Computed values

LaRu₂AlO₆(110) surface (space group Pmn2₁), 8.9 Å film / HSE06 / VBM depth below vacuum 4.3 eV
VNi, (110)-cut slab, about 9 Å thick ({100} on the underlying cubic axes) / PBEsol / DOS near EF (about ±0.2 eV) 1.277 states/eV per atom
NpOS (space group P4/nmm) / r2SCAN / principal component of the electric field gradient at the oxygen site -0.60 ×10²¹ V/m² / O NQCC (absolute value) 0.371 MHz / position of the highest-frequency peak in the oxygen NQR spectrum 0.111 MHz / principal component of the electric field gradient at the sulfur site -3.45 ×10²¹ V/m² / quadrupole asymmetry parameter for sulfur 0.11
ordered Hf₂.₅Zr₀.₅As₄ (space group I-4) / r2SCAN / atomic volume 19 A^3/atom
CaScBi (space group I4/mmm) / r²SCAN+rVV10 / Drude plasma energy ħΩ_p 2.30 eV / square root of the mean-square Fermi velocity 3.57 ×10⁵ m/s / resistivity–mean free path product (ρλ) 35.7 ×10⁻¹⁶ Ω m² / minimum plasma energy ħω_p 1.09 eV / maximum plasma frequency 2.72 eV / product of bulk resistivity and mean free path (ρ0λ) along the optimal axis 26.5 ×10⁻¹⁶ Ω m²
FeCl₂F₆ (space group R-3), at 1.5 GPa / PBEsol / magnetic moment 0.2 μB/atom
PbFCl-type calcium hydride bromide, conduction electrons / r²SCAN + spin-orbit coupling / Seebeck coefficient (1e+18 cm⁻³ doping, 300 K) -484 uV/K / Seebeck coefficient (1e+19 cm⁻³ doping, 300 K) -290 uV/K / Seebeck coefficient (1e+20 cm⁻³ doping, 300 K) -125 uV/K / Seebeck coefficient (1e+21 cm⁻³ doping, 300 K) -46 uV/K
HfPdCu (space group P4/nmm) / r2SCAN / ε″ (interband, 0.5 eV) 29 / ε″ (interband, 0.75 eV) 18 / ε″ (interband, 1 eV) 13 / ε″ (interband, 1.25 eV) 15 / ε″ (interband, 1.5 eV) 13 / ε″ (interband, 2 eV) 15
YCo2GaO5 (space group P63/mmc) / r2SCAN / formation energy per atom -2.1 eV per atom
ZrNbRu2Si2 (space group Pm), 99Ru Mössbauer spectrum / r2SCAN / average isomer shift relative to Ru metal -0.20 mm/s
gamma-tin(IV) nitride, P at the N position (P_N), in equilibrium with the phases into which the crystal would decompose / r²SCAN with HSE06 band edges (remark: further charges may be stable) / E_f(q = +4, EF = E_VBM) -0.12 eV / E_f(q = +1, EF = E_VBM) 3.00 eV / E_f(q = 0, EF = E_VBM) 3.96 eV
TiMnCoSn (space group F-43m), -1.5% biaxial strain in the (001) plane / HSE06 / calculated smallest valence-to-conduction band gap at the same k-point 1.268 eV / E_strained − E_unstrained 7.992 meV atom⁻¹ / direction-averaged in-plane stress σip (positive for tension) -6.437 GPa
wolframite-type MgWO4 (space group P2/c), +2% biaxial strain in the (001) plane, other dimensions held / HSE06+BSE / binding energy E_bind of the lowest momentum-direct exciton 1.079 eV / E_opt (first bright exciton) 4.047 eV / refractive index n at 589 nm with electron-hole interaction 2.174; vs lab value: unstrained MgWO4 (P2/c): refractive index 1.988 (at 633 nm, least principal value, prism coupler)
RuAl (110) deposited on LaAlO₃ (10−14) / r²SCAN+rVV10 (remark: this method failed a lab check: a work of adhesion's change between two substrates) / work of interfacial separation per unit area 1.68 J/m² / work of adhesion (lesser of the work of separation and twice the metal surface energy) 1.68 J/m² / contact angle 112 degrees
Ti4Pd5Zn (space group P4/mmm) / r2SCAN / cell parameter a 2.825 Å / unit-cell parameter c 18.83 Å
CoNiGeSi (space group Pmn2₁) / r2SCAN / formation energy per atom -0.3 eV per atom